First-principles data

Formula & Symmetry & System & Functional & Remark & Result & measured \\
\hline
InScN2 & Pmc21 & - & PBE0 & - & calculated band gap 3.43 eV & - \\
Zr5Cu2In & I4/mmm & - & PET-OMat-S (machine-learned potential) & - & volume 19.8 Å³ per atom & - \\
Dy2O3 & P-3m1 & at the lattice parameters of Pm2O3 & PBEsol & - & density of states within about 0.2 eV of the Fermi level 2.576 states/eV per atom; spin polarisation near the Fermi level -100 %; largest spin moment on one atom 4.819 μB & - \\
La2IrB10 & Pbam & - & r2SCAN & - & states at the Fermi level 0.16 per eV per atom & - \\
Y2Ni3RhAs4 & P-4m2 & - & r2SCAN & - & mean Bader charge (Y) 1.77 e; mean Bader charge (Ni) -0.19 e; mean Bader charge (Rh) -0.60 e; mean Bader charge (As) -0.59 e & - \\
Co0.75Hf0.14B0.11 amorphous alloy & - & - & r2SCAN & a learned potential made the glass & density 10.1 g/cm³ & - \\
La8Zn2Ga & C2/m & - & r2SCAN & - & interband ε2 (3 eV) 9.5; interband ε2 (5 eV) 4.2 & - \\
VCr2 & I4/mmm & - & r2SCAN & - & mean Bader basin volume (V) 11.6 Å³; mean Bader basin volume (Cr) 13.3 Å³ & - \\
Sc5BiSb4 & Immm & - & r2SCAN+rVV10 & - & mean Bader charge (Sc) 1.57 e; mean Bader charge (Bi) -1.48 e; mean Bader charge (Sb) -1.60 e & - \\
Tl3Sc2SbS6 & C2/m & - & r2SCAN & - & hole mass (at 3° from the normal to the ab plane) 0.27 m_e; hole mass (along b) 0.70 m_e; hole mass (at 3° from a) 0.73 m_e & - \\
MgCdHg2Te4 & I-42m & - & PBEsol & without LO-TO splitting & top optical phonon 243 cm⁻¹ & - \\
TiW & P21/m & - & r2SCAN & - & colour CIELAB (L*) 77; colour CIELAB (a*) 1; colour CIELAB (b*) 0.00; colour CIELAB (C*) 1 & - \\
Li2YRhO4 & P2/m & on the lattice of Li2ScRhO4 & M06-HF & - & calculated smallest direct gap 11.52 eV & - \\
Sr2NiPoO6 & C2/m & - & r2SCAN+U & - & mean electron mass 0.51 electron masses & - \\
Ti2Pt2GaSb & I-42d & - & r2SCAN+SOC & The undoped crystal's own electrons and holes change the coefficient by 10 μV/K or more up to 10¹⁸ per cm³ at 600 K and up to 10¹⁹ at 900 K, and the second set's often at heavier doping and lower temperature too. Those values hang on the gap, and on giving electrons and holes the same relaxation time. HSE06 gives these bands a gap of 1.34 eV & undoped conductivity over relaxation time (a, 600 K) 0.0040 ×10¹⁸ per Ω m s; undoped conductivity over relaxation time (a, 900 K) 0.095 ×10¹⁸ per Ω m s; undoped conductivity over relaxation time (c, 600 K) 0.0023 ×10¹⁸ per Ω m s; undoped conductivity over relaxation time (c, 900 K) 0.057 ×10¹⁸ per Ω m s & - \\
Mn2Fe & Cmcm & - & r2SCAN & - & reflectance (450 nm) 50 %; reflectance (550 nm) 52 %; reflectance (633 nm) 56 %; reflectance (650 nm) 56 % & - \\
Tl2SiS3 & P-1 & - & r2SCAN+rVV10 & - & energy of formation -0.69 eV per atom & - \\
amorphous Hf77Si9Zr9Ta5 oxide & - & - & r2SCAN+rVV10 & a learned potential made the glass & density 8.65 g/cm³ & - \\
Rb2CdCl2F2 & I4/mmm & - & r2SCAN+rVV10 & - & rms displacement at 298 K (Rb, c) 0.142 Å; rms displacement at 298 K (Rb, perpendicular to c) 0.130 Å; rms displacement at 298 K (Cd, c) 0.116 Å; rms displacement at 298 K (Cd, perpendicular to c) 0.095 Å; rms displacement at 298 K (Cl, c) 0.119 Å; rms displacement at 298 K (Cl, perpendicular to c) 0.143 Å & - \\
CaPd2Ga3 & P6/mmm & - & r2SCAN & - & interband ε2 (3 eV) 6.9; interband ε2 (5 eV) 6.3 & - \\
Ru2MnSn & Cmcm & - & r2SCAN & - & bulk modulus 196 GPa & - \\
YRh4Ga2Al & R-3m & (01-18) surface plane, top layer Rh, then YRh2Ga2Al & r2SCAN & - & tensile surface stress averaged over directions 3.3 N/m & - \\
monazite-type PrPO4 & - & temp. 600 K & r2SCAN & - & lattice thermal conductivity (a) 2.5 W/(m K); lattice thermal conductivity (b) 2.0 W/(m K); lattice thermal conductivity (c) 2.3 W/(m K) & - \\
molybdenite (MoS2) & P63/mmc & Mo-site W neighboring a Mo-site vacancy & HSE06 & another spin is within 0.1 eV & net spin moment (charge 0) 0 μB; net spin moment (charge -1) 1 μB; net spin moment (charge -2) 2 μB & - \\
Na3Mn2ScSe6 & C2/m & - & r2SCAN & - & plasma frequency 1.43 eV; rms Fermi velocity 2.16 ×10⁵ m/s; resistivity times mean free path 55.6 ×10⁻¹⁶ Ω m²; lowest plasma frequency 0.94 eV; highest plasma frequency 1.68 eV; resistivity times mean free path along best axis 41.6 ×10⁻¹⁶ Ω m² & - \\
Ba2SrBi2 & Cmc21 & - & r2SCAN+rVV10 & - & hydrostatic bulk modulus 14.8 GPa & - \\
ZrTe2 & P-3m1 & - & r2SCAN, from the Fermi surface & - & mean plasma frequency in r2SCAN 2.58 eV & - \\
wurtzite MnN & - & - & r2SCAN & - & energy of formation -0.41 eV per atom & - \\
LaCuTe2 & P21/c & (111) surface & r2SCAN+rVV10 & - & surface energy 0.54 J/m² & - \\
Sc4O5 & I4/m & - & r2SCAN & - & resistivity at 300 K 29.9 μΩ cm & - \\
YNbO4 & P2/c & - & LDA & - & calculated band gap 3.41 eV & YNbO4 (C2/c): optical gap 4.4 eV (at an unstated temperature, from Tauc plots of transmittance, on a single crystal) \\
BaCuP2O7 & P-1 & (001) surface plane, top layer CuPO3, then O & r2SCAN & - & moment within spheres of topmost atoms (Cu) 0.63 μB & - \\